DFT results

HSE predicts that Rb2Ce2TiS6 [C2/m] has a theoretical E_gap of 2.06 eV.
r²SCAN gives a neutral Ca-site vacancy (V_Ca) in monoclinic Ca13Al14 [No. 12] (site 2a at 0 0 0, Ca-rich) a formation enthalpy of 1.06 eV.
r2SCAN + SOC gives monoclinic LiGa(BO3)(OH)·H2O [No. 9] a valence-band spin splitting Δ_v of 2 meV and a spin splitting of the conduction band of 0.00 meV.
r²SCAN predicts that monoclinic MnTiSe3 [No. 12] has a hull distance of 105 meV/atom, an atomisation energy per atom of 4.15 eV/atom and a ρ of 5.05 g/cm^3.
r²SCAN predicts that orthorhombic Sc2HfO2 [No. 71] (on the lattice of Sc2HfN2) has a minimum optical phonon frequency ω_min at the Γ point (imaginary modes negative) of 122.9 1/cm.
SG4 predicts that SnPb4SeTe4 [C2/m] (+1% uniaxial strain along [001]) has a strain energy per atom of 0.389 meV/atom and a σ (uniaxial, tension positive) of 0.404 GPa.
r2SCAN+U and HSE06 gives Ba2CoTeO6 [Fm-3m] a highest infrared-active longitudinal optical mode frequency of 696 1/cm.
N12 predicts that tetragonal Gd2CuO4 [No. 139] (remark: doubtful: it includes the strain energy of another functional's geometry) has a heat of formation of -2.58 eV/atom.
GGA-PBEsol gives tetragonal Cr6CoRh [No. 115] (2 + 2 superlattice) a net magnetization of 0.14 μB/atom.
r²SCAN predicts that Fr2RbScF6 [Fm-3m] has a hull distance of 0.0 meV/atom, a ρ of 5.45 g/cm^3 and a heat of formation with spin-orbit effects included of -3.541 eV/atom.
r2SCAN+U gives monoclinic Li2CrO3 [No. 15] a heat of formation of -2.25 eV/atom.
r2SCAN+rVV10 gives amorphous 26.9Y2O3·46.2SiO2·20.8B2O3·6.2Al2O3 (remark: a learned potential made the glass) a Cahill minimum lattice thermal conductivity at 300 K of 1.1 W/m-K, a Cahill minimum lattice thermal conductivity κ_min at high temperature of 1.3 W/m-K, a speed of sound (longitudinal) of 6.06 km s⁻¹ and a transverse speed of sound of 3.24 km s⁻¹.
r²SCAN predicts that orthorhombic Ti4Fe3Ni [No. 47] has a 3d-projected local density of states at the Fermi level per eV per titanium atom of 0.44, a 3d-projected local density of states at the Fermi level per eV per iron atom of 0.41 and a 3d-projected local density of states at the Fermi level per eV per nickel atom of 0.44.
r2SCAN+rVV10 shifted to the HSE06 gap gives triclinic Mn3GeS7 [No. 1] a static refractive index n(0) of 3.16, an electronic contribution to the dielectric constant of 9.98, a refractive index n (λ = 589 nm) of 3.73, a Δn (long-wavelength limit) of 0.590, a Δn at 589 nm of 1.153 and an optical absorption edge at 1 μm⁻¹ (direct transitions only) of 1.34 eV.
r2SCAN with HSE06 band edges predicts that Eu on the Mg site (Eu_Mg) in orthorhombic MgSeO3 [No. 62] (remark: further charges may be stable) has a (+/0) CTL above the VBM of 2.39 eV, a (+/0) CTL below the CBM of 3.23 eV, a (0/2-) CTL above the VBM of 4.11 eV and a (0/2-) CTL below the CBM of 1.50 eV.
PET-OMat-S (machine-learned potential) predicts that VMoSi4 [C2/m] has a mean atomic volume of 13.2 A^3/atom.
r2SCAN+U predicts that the (11-1) facet of monoclinic Pb2WO5 [No. 12] has a surface energy per unit area of 0.28 J/m².
Experimentally, NaInTe2 (I4/mcm) has a volume of 31.53 Å³/atom (diffraction). r2SCAN+rVV10 gives NaInTe2 [I4/mcm] a mean atomic volume of 30.8 A^3/atom.
r2SCAN+rVV10 gives trigonal Si2Te3 [No. 162] an electric field gradient V_zz at Te of 30.3 ×10²¹ V/m² and a Te-site field-gradient asymmetry parameter of 0.08.
r²SCAN predicts that Ti3CoZn2 [P4/mmm] has a reflectivity at 450 nm of 51 %, a reflectivity at 550 nm of 50 %, a reflectivity at 633 nm of 50 % and a reflectivity at 650 nm of 50 %.
r²SCAN gives tetragonal LaRhH2 [No. 123] a width of the energy range where the principal components of Re ε differ in sign of 0.00 eV and a mean imaginary part of the interband dielectric function from 800 to 2500 nm of 9.0.
HSE predicts that the (11-20) facet of trigonal BiGaTeO6 [No. 149] (terminated by 2 O over O, from the bulk band edges) has a surface ionization potential of 7.57 eV.
r2SCAN + SOC predicts that monoclinic TiSe3 [No. 11] (remark: The undoped crystal's own electrons and holes change the coefficient by 10 μV/K or more up to 10¹⁹ per cm³ at 300 K, up to 10²⁰ at 600 K and up to 10²⁰ at 900 K, and the second set's often at heavier doping and lower temperature too. Those values, of which some even have their sign reversed, hang on the gap, and on giving electrons and holes the same relaxation time. r2SCAN usually makes a gap too narrow. HSE06 gives these bands a gap of 0.46 eV) has a σ/τ (no doping, third principal direction, T = 300 K) of 0.046 ×10¹⁸ per Ω m s, a σ/τ (no doping, third principal direction, T = 600 K) of 0.33 ×10¹⁸ per Ω m s and a σ/τ (no doping, third principal direction, T = 900 K) of 0.75 ×10¹⁸ per Ω m s.
derived from HSE06, and from the study of doping limits (r2SCAN+rVV10, against HSE06's band edges) gives monoclinic BaAs2Se4 [No. 14] an energy span from the hole-doping limit to the electron-doping limit of 0.82 eV.